Fe2SiO4 [I-42d, no. 122] by r²SCAN+U => shear modulus 25 GPa, elastic modulus 69 GPa; vs measured: Fe2SiO4 (Pnma): Young's modulus 141 GPa (296 K, from the bulk modulus and Poisson's ratio measured by Chung); Fe2SiO4 (fayalite, Pnma): shear modulus 51 GPa (298 K, polycrystalline average)
C8H8BF2LiN2O4 [P2_1/m, no. 11], p-type conduction by HSE06+SOC (remark: The holes are so heavy that they may hop rather than move in bands, which the calculation assumes) => absolute Seebeck coefficient S(T = 600 K) at doping level N = 1e+18 cm⁻³ 771 μV K⁻¹, absolute Seebeck coefficient S(T = 600 K) at doping level N = 1e+19 cm⁻³ 572 μV K⁻¹, absolute Seebeck coefficient S(T = 600 K) at doping level N = 1e+20 cm⁻³ 373 μV K⁻¹, absolute Seebeck coefficient S(T = 600 K) at doping level N = 1e+21 cm⁻³ 166 μV K⁻¹
In2Al4P3Sb3 [P3m1, no. 156] by DFT (r2SCAN) => lattice parameter along the a axis 4.210 Å, c 20.73 Å, ρ 4.154 g/cm3, ⟨dNN⟩ 2.499 Å, d_min(Al–first shell) 2.359 Å, longest Al bond length in the first coordination shell 2.660 Å
Co2LiSi [Fm-3m, no. 225], at the lattice parameters of Co2FeSi by BEEF-vdW => DOS within ~0.2 eV of EF 0.611 states/eV per atom, ⟨vF⟩ 3.708 10⁵ m/s, G_VRH 89.88 GPa, Hill Young's modulus EH 213.7 GPa, C11 222.3 GPa, C12 60.52 GPa
marcasite FeTe2 [Pnnm, no. 58], O on the Te site (OTe) by r²SCAN with HSE06 band edges (remark: further charges may be stable) => no. of unpaired e⁻ (charge +1) 3, no. of unpaired e⁻ (charge -1) 1
Y5PdCu4 [P4/mmm] by DFT (r2SCAN) => elastic stiffness constant C11 127 GPa, elastic stiffness constant C12 54.1 GPa, elastic stiffness constant C13 54.2 GPa, elastic stiffness constant C33 127 GPa, elastic stiffness constant C44 35.1 GPa, elastic stiffness constant C66 36.3 GPa
Rb2AsSe2 [C2/m] by HSE06+D3 => formation energy per atom -0.92 eV atom⁻¹
double perovskite La2MgGeO6, antisite Mg on the La sublattice (MgLa), in the growth limit that most favours this defect by r²SCAN with HSE06 band edges (remark: further charges may be stable) => energy of formation for net charge +1 with the electron chemical potential at the VBM 1.84 eV, energy of formation for net charge -1 with the electron chemical potential at the VBM 3.78 eV
LaCu3Ga2 [P6_3/mmc, no. 194] by DFT (r2SCAN) => unscreened Drude plasma energy 4.98 eV, minimum principal-axis bare plasma energy ħω_p,min 4.52 eV, lowest bulk plasmon energy 13.17 eV, plasmonic quality factor −ε1/ε2 at 633 nm 0.22, solar-weighted absorptance of an optically thick sample 38 %, luminous transmittance T_lum for a 10 nm thin film 29 %
B2 TlCl, after r2SCAN+rVV10 structural relaxation by r²SCAN0 => theoretical Eg (direct) 3.68 eV; vs measured: smallest direct gap 3.41 eV (CsCl structure, 4.2 K, X6+ to X6-)
Mg(VO)2(PO4)2 [P2_1/c, no. 14] by r²SCAN+U => bulk modulus K 105 GPa
Rb2PuO4 [I4/mmm, no. 139] by DFT (r2SCAN) => net spin moment 0.00 μB per atom
La2Co2Cu [Immm] by DFT (r2SCAN) => shear modulus 20.9 GPa, elastic modulus 57.2 GPa, Poisson's coefficient ν 0.37, ρ 7.65 g/cm3, bulk modulus −V(∂P/∂V) 71.1 GPa, AU 1.4
Nb2PdTe4 [C2/m, no. 12] by DFT-PBEsol => formation energy per atom -0.45 eV atom⁻¹
BaInP [P4/nmm], neutral Ba vacancy, 24-atom cell by OFR2 => DOS within ~0.4 eV of EF 0.490 states/eV per atom
HfZrO4(11-1) slab [P-1, no. 2], against: InP by DFT (r2SCAN) => surface ionization potential (semilocal DFT) 7.18 eV, surface electron affinity (semilocal DFT) 2.88 eV
SrAlIO6 [P-31c, no. 163] by hybrid DFT (HSE06) => theoretical energy band gap 4.98 eV
NiPd6Zn5 [Cmmm, no. 65] by DFT (r2SCAN) => mean atomic volume 13.7 Å³/atom
Ti2Nb4C3S3 [C2/c, no. 15] by DFT (r2SCAN) (remark: metallic, and in good metals electrons carry most of the heat) => B/G 1.58, longitudinal sound velocity 7.60 km/s, vt 4.45 km/s, average speed of sound 4.93 km/s, Debye temperature θD 619 K, amorphous limit of the lattice thermal conductivity 1.6 W/(m K)
Y4SiS3 [I4/mmm, no. 139] by DFT (r2SCAN) => net spin moment 0.00 μB per atom
P6/mmm LaCu2(10-10) on R-3c AlF3(10-14) by r²SCAN+rVV10 (remark: this method failed a lab check: work of separation) => work of separation W_sep 0.97 J m⁻²
melt-quenched amorphous Ge–Sb–S (25 at.% Ge, 18 at.% Sb and 57 at.% S) by r²SCAN+rVV10 (remark: a learned potential made the glass; this method failed its lab check; its conductivities tend to be low) => Allen-Feldman thermal conductivity at 100 K 0.156 W/(m K), Allen-Feldman thermal conductivity at 150 K 0.172 W/(m K), Allen-Feldman thermal conductivity at 200 K 0.180 W/(m K), Allen-Feldman thermal conductivity at 250 K 0.185 W/(m K), Allen-Feldman thermal conductivity at 400 K 0.190 W/(m K), Allen-Feldman thermal conductivity at 500 K 0.192 W/(m K)
Ni4Rh7Ir [P-1, no. 2] by DFT (r2SCAN) => Ni 3d partial density of states at the Fermi level per eV per Ni atom 1.14, Rh 4d partial density of states at the Fermi level per eV per Rh atom 1.16, Ir 5d partial density of states at the Fermi level per eV per Ir atom 1.12
PdNiAu6 [I4/mmm, no. 139], (001) biaxial strain, ε = +2% by DFT (r2SCAN) => lattice parameter along the a axis 4.182 Å, c 15.05 Å, ρ 17.00 g/cm3, ⟨dNN⟩ 2.770 Å, d_min(Au–first shell) 2.728 Å, longest Au bond length in the first coordination shell 2.957 Å